Pu(NO2)3 (R3m, No. 160) by r²SCAN → electron mass (in the ab plane) 12 m_e, electron mass (along c) 21 m_e
(0001) In2Sb4S9 surface (P-3c1, No. 165) by r2SCAN+rVV10 → surface energy 0.22 J/m²
SnO (P212121) by r²SCAN → bulk over shear modulus 1.66, longitudinal sound speed 2.81 km/s, transverse sound speed 1.62 km/s, mean sound speed 1.80 km/s, Debye temperature 199 K, minimum lattice thermal conductivity 0.46 W/(m K); vs experiment: SnO (P4/nmm): Debye temperature = 335 K (polycrystal, from elastic constants, ultrasonic pulse-echo speeds of sound)
Ti2VNi intermetallic (P4/mmm, No. 123) by GGA-PBEsol (remark: without LO-TO splitting) → highest zone-center phonon 288 cm⁻¹
C7H13NO2S2 (P21, No. 4) by r2SCAN+rVV10 → formation energy -0.26 eV per atom
TiSnO4 (Cm) by r²SCAN → electronic permittivity 5.13, ionic permittivity 30.2, refractive index 2.26, birefringence 0.213, reflectance below the gap 0.150, electronic polarisability 9.39 Å³ per formula unit
Ca2GaGeP (P21/m, No. 11), p-type transport by HSE06+SOC → Seebeck coefficient at 300 K (doping 1e+18 per cm³) 359 μV/K, Seebeck coefficient at 300 K (doping 1e+19 per cm³) 173 μV/K, Seebeck coefficient at 300 K (doping 1e+20 per cm³) 53 μV/K
YPd3Pt2 (R-3m) by r²SCAN → volume 16.4 Å³ per atom
ZnHfO3 (R3c) by r²SCAN → formation energy -2.88 eV per atom
Cd2AuZn3 intermetallic (R-3m, No. 166) by PET-OMat-S (machine-learned potential) → formation energy -0.10 eV per atom
Bi2AlSe2BrCl4 (P-1, No. 2) by r2SCAN and r2SCAN+rVV10 → electronic permittivity 5.63, ionic permittivity 11.7, refractive index 2.37, birefringence 0.546, reflectance below the gap 0.166, electronic polarisability 40.1 Å³ per formula unit
CoPd4NiSn2 intermetallic (Amm2, No. 38), keeping the AuPd4NiSn2 lattice by GGA-PBEsol → density of states within about 0.2 eV of the Fermi level 0.840 states/eV per atom, spin polarisation near the Fermi level -46.14 %, largest spin moment on one atom 1.510 μB